EuYPb₆ [P4/mmm] was studied in r2SCAN meta-GGA, where its ρλ along the worst axis equals 13.9 ×10⁻¹⁶ Ω m².

Within HSE06 hybrid DFT, Sc4TaN5 [Immm] is found to have a theoretical E_gap of 0.00 eV.

Within HSE06 hybrid DFT, FeGa₂Se₃S [P1] is found to have a theoretical E_gap of 2.64 eV.

The (010) surface of Ba3GaSb3 [Pnma] (ending in 2 Ba over 2 Sb, from the bulk band edges) was studied in HSE06 hybrid DFT, where its surface electron affinity χ equals 2.67 eV.

SrCaMnSe₃ [Pnma] was studied in r2SCAN+rVV10, where its absolute value of eQV_zz/h at the calcium nucleus equals 0.765 MHz, its highest NQR transition frequency for Ca equals 0.154 MHz, its Vzz(Mn) equals 0.73 ×10²¹ V/m², its ηQ(Mn) equals 0.21, its absolute value of eQV_zz/h at the manganese nucleus equals 5.81 MHz and its highest NQR transition frequency for Mn equals 1.73 MHz.

NaInS₂ [R3̄m] was studied in r2SCAN meta-GGA, where its crystallographic density Dx equals 4.01 g/cm^3, its energy above the lowest-energy combination of other phases equals -72 meV per atom and its cohesive energy (E_coh) equals 3.45 eV atom⁻¹.

Within DD-RSH-CAM+SOC, C₂₀H₈F₂Mn₂O₈S₂ [P1̄] is found to have a theoretical E_gap of 4.98 eV.

Within r2SCAN+U, ZnNi₄O₅ [Immm] is found to have a minimum Ni–O interatomic distance of 2.09 Å and a minimum Zn–O interatomic distance of 2.10 Å.

CaNi2Sn2 [C2/m] was studied in r2SCAN meta-GGA, where its λ at the reflectance dip equals 480 nm and its reflectivity at the dip equals 37 %.

A V_{Nb} center in Nb₂S₉ [P1̄] (Wyckoff 2i, x = 0.41, y = 0.4, z = 0.36, growth conditions giving the defect its lowest formation energy) was studied in r2SCAN+rVV10 with HSE06 band edges (remark: further charges may be stable; From another starting structure this defect rearranged the whole cell, so a lower form exists, its energies are upper limits, and its levels may be wrong), where its formation energy (EF = Eg/2) equals 1.17 eV.

InBi (indium bismuthide) [P6₃/mmc] was studied in r2SCAN meta-GGA, where its N(E) within ~0.2 eV of EF equals 0.530 states/eV per atom and its avg. Fermi velocity vF equals 8.415 10⁵ m/s.

Ga vacancy in Y3Ga5O12 [Ia-3d] (site 24d at 0.38 0 0.25, in the growth that favours it most) was studied in r2SCAN with HSE06 band edges, where its formation energy (EF = Eg/2) equals 3.99 eV.

Within r2SCAN meta-GGA, FeVW6Se16 [Amm2] is found to have an incompressibility of 34 GPa.

Within r2SCAN+rVV10, Ta₃VSe₈ [R3̄m] is found to have an exfoliation energy (E_exf) of 21.2 meV/Å², an exfoliation energy of 75 meV per atom, an exfoliation energy E_exf referenced to a more stable stacking sequence of 22.9 meV/Å², a Fermi-level DOS of the isolated layer of 0.33 per eV per atom and a monolayer WF of 5.12 eV.

Within r2SCAN+rVV10, Ba₃Y₃ScTe₈ [R3̄m] is found to have a λ at the reflectance dip of 420 nm and a reflectivity at the dip of 24 %.

SnO₂ (tin dioxide) [Fd3̄m] (-3.6% [110] uniaxial strain) was studied in rigid-ion Morse (force field), where its average volume per atom equals 14.9 Å^3/atom. Experiment gives unstrained SnO2 (P42/mnm) a volume of 11.92 Å³/atom (diffraction).